{"compound": "rubidium potassium vanadium oxide (RbK2VO4)", "space_group": "Cc, monoclinic", "method": "r2SCAN meta-GGA", "volume [Å³ per atom]": 18.5}
{"compound": "intermetallic UCo", "space_group": "I2_13, cubic", "lab value": "volume = 16.05 Å³/atom (diffraction)", "method": "r2SCAN meta-GGA", "volume [Å³ per atom]": 15.3}
{"compound": "Na5(HPO4)(PO4)", "space_group": "Cm, monoclinic", "method": "r2SCAN meta-GGA", "remark": "without LO-TO splitting", "top optical phonon [cm⁻¹]": 3434}
{"compound": "scandium chromium fluoride (ScCrF5)", "space_group": "P-1, triclinic", "method": "r²SCAN+U+rVV10", "density [g/cm³]": 3.23, "energy above competing phases [meV/atom]": 34}
{"compound": "potassium lanthanum technetium oxide (KLaTc2O6)", "space_group": "Pmma, orthorhombic", "method": "r²SCAN+rVV10", "density [g/cm³]": 6.34, "energy above competing phases [meV/atom]": -92, "cohesive energy [eV/atom]": 5.94}
{"compound": "ordered Ga0.5Al0.5Sb", "space_group": "P-4m2, tetragonal", "system": "at 4 GPa", "method": "DFT (PBEsol)", "calculated smallest direct gap [eV]": 0.698}
{"compound": "Li7CuO5(O2)3", "space_group": "Cm", "method": "DFT (PBE)", "largest atomic moment [μB]": 0.33, "magnetisation [T]": 0.06, "size of the spin polarisation at Fermi level [%]": 27, "lead of parallel spins over the best other order [meV per magnetic atom]": 0.0}
{"compound": "manganese arsenide (MnAs2)", "space_group": "I2_12_12_1, orthorhombic", "method": "r²SCAN+rVV10", "largest atomic moment [μB]": 4.19, "magnetisation [T]": 0.00, "lead of parallel spins over the best other order [meV per magnetic atom]": -102}